First-principles data

K3GdAs2S8 (C2/c) by r2SCAN+rVV10 shifted to the HSE06 gap → refractive index at long wavelengths 2.12, electronic permittivity 4.49, refractive index at 589 nm 2.22, birefringence at long wavelengths 0.102, birefringence at 589 nm 0.135, Abbe number 15
Ti2Ni2InSb (I-42d) by r2SCAN shifted to the HSE06 gap → refractive index at long wavelengths 4.81, electronic permittivity 23.1, refractive index at 589 nm 4.58, birefringence at long wavelengths 0.009, birefringence at 589 nm 0.109, onset of direct absorption at 1 per μm 0.83 eV
C6H4KN3O3S (P212121) by r2SCAN+rVV10 shifted to the HSE06 gap → refractive index at long wavelengths 1.81, electronic permittivity 3.26, refractive index at 589 nm 1.86, birefringence at long wavelengths 0.268, birefringence at 589 nm 0.295, Abbe number 22
Ti3O5 (C2/m) by r2SCAN+U shifted to the HSE06 gap → refractive index at long wavelengths 2.47, electronic permittivity 6.11, refractive index at 589 nm 3.03, birefringence at long wavelengths 0.290, birefringence at 589 nm 1.329, onset of direct absorption at 1 per μm 1.57 eV [measured: refractive index = 2.32 (at 589 nm, greatest principal value)]
C6H4N2O5 (P212121) by r2SCAN+rVV10 shifted to the HSE06 gap → refractive index at long wavelengths 1.90, electronic permittivity 3.61, refractive index at 589 nm 2.03, birefringence at long wavelengths 0.315, birefringence at 589 nm 0.454, Abbe number 7.2
NaIF6 (R-3) by r2SCAN shifted to the HSE06 gap+SOC → refractive index at long wavelengths 1.62, electronic permittivity 2.64, refractive index at 589 nm 1.66, birefringence at long wavelengths 0.003, birefringence at 589 nm 0.001, Abbe number 23
Sr4Fe3O10 (P-1) by r2SCAN+U shifted to the HSE06 gap → refractive index at long wavelengths 3.07, electronic permittivity 9.44, refractive index at 589 nm 1.88, birefringence at long wavelengths 0.745, birefringence at 589 nm 1.175, onset of direct absorption at 1 per μm 0.90 eV
Bi2Cu2ZrO4Se2 (I4/mmm) by r2SCAN shifted to the HSE06 gap+SOC → refractive index at long wavelengths 3.37, electronic permittivity 11.4, refractive index at 589 nm 3.46, birefringence at long wavelengths 0.029, birefringence at 589 nm 0.812, onset of direct absorption at 1 per μm 1.19 eV
BaScSe3 (C2/m) by r2SCAN+rVV10 shifted to the HSE06 gap → refractive index at long wavelengths 2.61, electronic permittivity 6.82, refractive index at 589 nm 2.94, birefringence at long wavelengths 0.444, birefringence at 589 nm 0.695, onset of direct absorption at 1 per μm 2.63 eV
BaMg(CO3)2 (R-3m) by r2SCAN shifted to the HSE06 gap → refractive index at long wavelengths 1.65, electronic permittivity 2.71, refractive index at 589 nm 1.66, birefringence at long wavelengths 0.165, birefringence at 589 nm 0.173, Abbe number 69 [measured: refractive index = 1.694 (at 589 nm, in the basal plane, 298 K, immersion)]
Rb4Sm3BiSe8 (R-3m) by r2SCAN+rVV10 shifted to the HSE06 gap → refractive index at long wavelengths 2.41, electronic permittivity 5.79, refractive index at 589 nm 2.60, birefringence at long wavelengths 0.163, birefringence at 589 nm 0.236, Abbe number 9.1
CdPdCl4 (P21/c) by r2SCAN+rVV10 shifted to the HSE06 gap → refractive index at long wavelengths 2.04, electronic permittivity 4.18, refractive index at 589 nm 2.15, birefringence at long wavelengths 0.169, birefringence at 589 nm 0.197, onset of direct absorption at 1 per μm 2.70 eV
Cs3Mg2Br7 (I4/mmm) by r2SCAN+rVV10 shifted to the HSE06 gap → refractive index at long wavelengths 1.77, electronic permittivity 3.15, refractive index at 589 nm 1.81, birefringence at long wavelengths 0.003, birefringence at 589 nm 0.004, Abbe number 35
K3CaMg2H9 (P-3m1) by r2SCAN shifted to the HSE06 gap → refractive index at long wavelengths 1.73, electronic permittivity 3.00, refractive index at 589 nm 1.78, birefringence at long wavelengths 0.001, birefringence at 589 nm 0.002, Abbe number 24
InAlS3 (Cmc21) by r2SCAN+rVV10 shifted to the HSE06 gap → refractive index at long wavelengths 2.47, electronic permittivity 6.12, refractive index at 589 nm 2.60, birefringence at long wavelengths 0.249, birefringence at 589 nm 0.295, Abbe number 15
CsSn2Br5 (I4/mcm) by r2SCAN+rVV10 shifted to the HSE06 gap → refractive index at long wavelengths 2.18, electronic permittivity 4.74, refractive index at 589 nm 2.30, birefringence at long wavelengths 0.088, birefringence at 589 nm 0.134, Abbe number 12
C18H13FO2 (P21) by r2SCAN+rVV10 shifted to the HSE06 gap → refractive index at long wavelengths 1.85, electronic permittivity 3.41, refractive index at 589 nm 1.93, birefringence at long wavelengths 0.398, birefringence at 589 nm 0.459, Abbe number 13
Sr4N2AtBr (R-3m) by r2SCAN shifted to the HSE06 gap+SOC → refractive index at long wavelengths 2.23, electronic permittivity 4.99, refractive index at 589 nm 2.40, birefringence at long wavelengths 0.042, birefringence at 589 nm 0.040, onset of direct absorption at 1 per μm 2.73 eV
Cs3TbBi2Te6 (C2/m) by r2SCAN+rVV10 shifted to the HSE06 gap → refractive index at long wavelengths 2.96, electronic permittivity 8.79, refractive index at 589 nm 3.67, birefringence at long wavelengths 0.292, birefringence at 589 nm 0.719, onset of direct absorption at 1 per μm 2.45 eV
C14H28CoNa2O20 (P-1) by r2SCAN+U+rVV10 shifted to the HSE06 gap → refractive index at long wavelengths 1.69, electronic permittivity 2.84, refractive index at 589 nm 1.73, birefringence at long wavelengths 0.209, birefringence at 589 nm 0.261, Abbe number 18
Na2Cu2NpSe4 (C2/m) by r2SCAN shifted to the HSE06 gap → refractive index at long wavelengths 2.68, electronic permittivity 7.19, refractive index at 589 nm 3.18, birefringence at long wavelengths 0.391, birefringence at 589 nm 0.912, onset of direct absorption at 1 per μm 1.34 eV
Mg3Nb6O11 (P-3m1) by r2SCAN shifted to the HSE06 gap → refractive index at long wavelengths 2.79, electronic permittivity 7.81, refractive index at 589 nm 3.03, birefringence at long wavelengths 0.183, birefringence at 589 nm 0.230, onset of direct absorption at 1 per μm 1.69 eV
Na2Cu(CO3)(SO4) (P21/m) by r2SCAN shifted to the HSE06 gap → refractive index at long wavelengths 1.56, electronic permittivity 2.44, refractive index at 589 nm 1.58, birefringence at long wavelengths 0.178, birefringence at 589 nm 0.200, Abbe number 43
Mg2NiCl6 (C2/m) by r2SCAN+U+rVV10 shifted to the HSE06 gap → refractive index at long wavelengths 1.76, electronic permittivity 3.11, refractive index at 589 nm 1.79, birefringence at long wavelengths 0.041, birefringence at 589 nm 0.045, Abbe number 42